r2SCAN with HSE06 band edges gives the v_O defect in cubic O3Sc2 (Ia-3) (under the most favorable growth conditions for the defect) a formation energy in the +2 charge state with the Fermi level at the valence band maximum of -6.82 eV, a formation energy in the +1 charge state with the Fermi level at the valence band maximum of -3.56 eV, a formation energy in the 0 charge state with the Fermi level at the valence band maximum of 0.54 eV, a formation energy in the -1 charge state with the Fermi level at the valence band maximum of 5.75 eV and a formation energy in the -2 charge state with the Fermi level at the valence band maximum of 11.30 eV. r2SCAN predicts that Pd3S8 (R-3) has a superconducting transition temperature for μ* = 0.10 of 1.4 K and a superconducting transition temperature for μ* = 0.16 of 0.30 K. PBEsol gives a (110)-oriented Co2SnZr2 surface (Cmmm) (7.4 Å thick film) a calculated band gap of 0.00 eV. r2SCAN+U gives F6InMnNa (P42nm) a Mn 3d orbital occupancy per atom of 5.1, a VBM-referenced center of mass of the occupied Mn 3d partial DOS of -1.52 eV, an In 5s orbital occupancy per atom of 0.4, a VBM-referenced center of mass of the occupied In 5s partial DOS of -6.61 eV, an In 5p orbital occupancy per atom of 0.5 and a VBM-referenced center of mass of the occupied In 5p partial DOS of -4.98 eV. r2SCAN predicts that EuFe4Al8 (I4/mmm) has a mean vibrational wavenumber of the Eu sublattice of 115 1/cm, a mean vibrational wavenumber of the Fe sublattice of 211 1/cm and a mean vibrational wavenumber of the Al sublattice of 268 1/cm. r2SCAN with HSE06's shift predicts that a-Zn0.8Al0.11In0.09O1.1 (remark: a learned potential made the glass) has an index of refraction (n) for 633 nm light of 2.013. HSE06+D3 gives I2OW (P-1) a magnetic moment per atom of 0.00 μB per atom. AM05 predicts that pyrite-type NiSe2 has a formation energy from the elements of -0.28 eV per atom. In experiments on NiSe2 (Pa-3), the formation enthalpy is -109 kJ/mol (at 298 K).